Computed values

CaAl2Si2O8 (space group P-1, No. 2); HSE06 hybrid DFT; calculated electronic band gap 6.64 eV
Fe14AlGe (space group Cmmm, No. 65); r2SCAN meta-GGA; μ_0M_s 2.19 T; spin polarisation at the Fermi level -34 %
(001) Cu2ZnGaTe4 surface (space group I-42m, No. 121), terminated by half a layer of Cu over 2 Te; r2SCAN+rVV10; surface formation energy 0.55 J m-2
C15H15Cl2N3O4 (space group P-1, No. 2); r2SCAN meta-GGA; r2SCAN gap without SOC 3.61 eV
Ru3Pt (space group P-6m2); r2SCAN meta-GGA; Ru 4d PDOS per atom integrated over occupied states 7.1; Ru 4d-band center vs. E_F (occupied states) -3.33 eV; Pt 5d PDOS per atom integrated over occupied states 8.8; Pt 5d-band center vs. E_F (occupied states) -4.00 eV
Ag6AlSn3 (space group Cm, No. 8); DFT (PBEsol) (remark: doubtful); DOS within ~0.2 eV of E_F 0.300 states/eV per atom
NiPtCu2 (space group C2/m, No. 12); r2SCAN meta-GGA; incompressibility 201 GPa
amorphous Si53B47 oxynitride with 46% N; r2SCAN+rVV10 (remark: a learned potential made the glass); P-wave velocity V_P 7.17 km s⁻¹; transverse acoustic velocity 4.16 km s⁻¹
K3MnCl5 (space group I4/mcm, No. 140), in the ferromagnetic phase; DFT-LDA; net spin moment 0.56 Bohr magnetons per atom
Ti3N2S2 (space group R-3m); r2SCAN meta-GGA; max. atomic moment 0.66 μB; μ_0M_s 0.00 T; magnitude of the spin polarization at the Fermi level 0.00 %; energy gain of the FM state over the most stable alternative spin configuration -23 meV per magnetic atom
RbCuC2 (space group P4_2/mmc, No. 131); HSE06 hybrid DFT; calculated smallest valence-to-conduction band separation at the same k-point 3.09 eV; calculated SOC-corrected band gap 3.05 eV
GdO2 (space group C2/m, No. 12); DFT (PBEsol); minimum pair distance r_min around Gd sites 2.264 Å
NbRe5Te8 (space group P1, No. 1); r2SCAN+rVV10; ρ 9.56 g/cc; energy above the convex hull of competing phases 7 meV atom⁻¹; crystal binding energy relative to isolated atoms 4.89 eV/atom
KLa2TaO6 (space group C2/m, No. 12); r2SCAN meta-GGA; formation energy relative to the convex hull 0.0 meV atom⁻¹; crystal binding energy relative to isolated atoms 6.72 eV/atom; ρ 6.24 g/cc; formation energy E_f calculated with spin–orbit coupling (SOC) -3.352 eV/atom
ordered SrYCuSe0.5S0.5Te2 (space group Amm2, No. 38); r2SCAN meta-GGA; mean atomic volume 27.2 Å³ per atom
BeB2C2 (space group Pmmn, No. 59); r2SCAN meta-GGA; electron density-of-states effective mass 0.37 m₀; effective conduction band density of states (300 K) 5.7e+18 cm⁻³; energy distance from the lowest conduction band to the next 1.89 eV; hole mass 0.73 m₀; density of states effective mass of holes 3.3 m₀; hole effective density of states (Nv) at 300 K 1.5e+20 cm⁻³
C11H9ClCuN9 (space group P2_1/m, No. 11); HSE06 hybrid DFT; calculated smallest valence-to-conduction band separation at the same k-point 0.42 eV
melt-quenched amorphous Si31Ba3.4O65.5; r2SCAN+rVV10 (remark: a learned potential made the glass); mass density 2.676 g/cc; Young's modulus of elasticity 59.546 GPa; average cation coordination number 4.280; mean bond length 1.813 Å; energy of formation ΔE_f -3.009 eV/atom
V2MoRh (space group Cmcm, No. 63); r2SCAN meta-GGA; magnetic moment at the V site 0.57 μB; magnetic moment at the Mo site -0.32 μB; magnetic moment at the Rh site 0.08 μB
Nb10GaGe (space group C2/m, No. 12); r2SCAN meta-GGA; ρ 8.488 g/cc; mean nearest-neighbour distance 2.799 Å; lattice constant a 8.876 Å; unit-cell edge length b 6.899 Å; c lattice constant 7.201 Å; conventional unit-cell parameter β 108.1 °
Ti4B2C2O (space group P-3m1, No. 164); r2SCAN meta-GGA; phonon-limited resistivity at 300 K along the most conductive direction (r2SCAN) 10.79 μΩ·cm; resistivity anisotropy ρ_max/ρ_min (r2SCAN) 3.86; electron-phonon resistivity at 77 K in the Ziman approximation 0.54 μΩ·cm; temperature coefficient of the phonon-limited resistivity at 300 K in r2SCAN 0.504 % per K; Drude mean free time of electrons at 300 K from the r2SCAN functional 23.7 fs; Drude plasma frequency calculated with r2SCAN 3.79 eV
ordered Hf0.25Zr0.75O2 (space group I-42m, No. 121), free carriers (electrons); PBEsol on HSE06 bands; drift mobility at 300 K 30 cm² V⁻¹ s⁻¹; density-of-states-weighted mobility at 300 K 28 cm² V⁻¹ s⁻¹; diffusivity at 300 K 0.78 cm²/s; momentum relaxation time at 300 K 15 fs; acoustic phonon contribution to resistivity (to the nearest 5%) 5; conductivity effective mass m*_c at T = 300 K 0.89 m₀
Ti2In (space group Cmcm); r2SCAN meta-GGA; EFG tensor eigenvalue V_zz for In 11.9 ×10²¹ V/m²; EFG asymmetry parameter η at the In site 0.22; magnitude of C_Q(In) 222 MHz; maximum indium nuclear quadrupole resonance (NQR) frequency 36.8 MHz
Y3Zn9Al2 (space group Immm, No. 71); r2SCAN meta-GGA; incompressibility 84 GPa
BaMo2(PO4)3 (space group R-3c, No. 167); r2SCAN meta-GGA; average on-site plus induced spin moment μ_s per Mo 2.5 μB
SiAsSe (space group Pnna, No. 52); AMSET (on r2SCAN's bands); μ_e in the photodiode 17.0 cm² V⁻¹ s⁻¹; mobility μ_p of holes in the photodiode material 9.8 cm² V⁻¹ s⁻¹
B2 HfRh; LAK; ΔE_f -0.86 eV/atom [measured: formation enthalpy -191.6 kJ/mol (experimental value quoted from Topor and Kleppa)]
TlMnF4 (space group C2/c, No. 15); r2SCAN+U; average Tl vibrational frequency ω_av 45 cm^-1; average Mn vibrational frequency ω_av 299 cm^-1; average F vibrational frequency ω_av 269 cm^-1
Cu2MgI4 (space group P-42m, No. 111); r2SCAN+rVV10; calculated direct band gap with SOC 2.29 eV
HgBeO2 (space group I-42d, No. 122); r2SCAN meta-GGA; energy separation ΔE to the next valence band 0.14 eV
Cs2NaSmCl6 (space group Fm-3m); r2SCAN and r2SCAN+rVV10 (remark: has imaginary modes); static relative permittivity 8.2
CrRu5Si4 (space group P4/mmm, No. 123); r2SCAN meta-GGA; Cr 3d PDOS per atom integrated over occupied states 4.9; Cr 3d-band center vs. E_F (occupied states) -2.08 eV; Ru 4d PDOS per atom integrated over occupied states 7.5; Ru 4d-band center vs. E_F (occupied states) -3.17 eV; Si 3p PDOS per atom integrated over occupied states 2.5; Si 3p-band center vs. E_F (occupied states) -5.23 eV